Computed values

compound; space group; case; method; remark; result; observed
TiV₁₂; I4/m; -; DFT-PBE; -; "theoretical density 6.13 g cm⁻³; energy relative to the most stable decomposition products 21 meV per atom; E_coh per atom 5.35 eV per atom; electronic density of states at the Fermi level N(EF) 1.85 per eV per atom"; -
RhI₂Br; C2/m; -; r2SCAN+D4; -; "theoretical density 5.82 g cm⁻³; energy relative to the most stable decomposition products 3 meV per atom"; -
Sr₃CdZn₅O₉; Cc; -; DFT-r2SCAN; -; E_form -2.0 eV per atom; -
argutite (GeO₂); -; -3.6% (001) biaxial strain; DFT-PBEsol; -; atomic volume 9 Å^3/atom; unstrained GeO2 (P42/mnm): volume 9.26 Å³/atom (diffraction)
Li₃BaZn₂; P3̄m1; -; DFT-r2SCAN; -; "theoretical density 3.39 g cm⁻³; E_coh per atom 1.71 eV per atom; electronic density of states at the Fermi level N(EF) 0.471 per eV per atom"; -
LiPd₂Ag₂; R3̄m; compare: mixture; RPBE against the same mixture; -; RPBE formation energy with respect to the mixture of competing phases 39 meV per atom; -
NaTa₃O₈; Ibam; -; G0W0 from r2SCAN; -; "smallest direct energy gap from single-shot GW with r²SCAN orbitals and eigenvalues 4.64 eV; difference between the direct and fundamental band gaps (G0W0 from r2SCAN) 0.13 eV"; -
SrAs₂O₆; P3̄1m; -; DFT-PBEsol; -; atomic volume 13 Å^3/atom; -
CeTiGe; P4/nmm; -; DFT-PBE; -; atomic volume 22 Å^3/atom; -
Sr₂PbTi₃O₉; P4/mmm; (001)-plane biaxial strain: +1%, cell clamped out of plane; DFT-PBE; doubtful; reciprocal of the direction-averaged inverse hole effective mass 1.543 m0; -
defect chalcopyrite CdGa₂Te₄; -; -; r2SCAN+rVV10; -; "theoretical density 5.66 g cm⁻³; energy relative to the most stable decomposition products -16 meV per atom; E_coh per atom 2.93 eV per atom"; density 5.77 g/cm³ (defect chalcopyrite)
Ni(pyz)2(SnF₆); -; -; PBE-D4; -; "pore limiting diameter (PLD) 3.00 angstrom; −ΔE_ads(CO₂) 58.3 kJ mol⁻¹; −ΔE_ads(C₂H₂) 58.3 kJ mol⁻¹; Eb(Xe) 35.8 kJ mol⁻¹"; -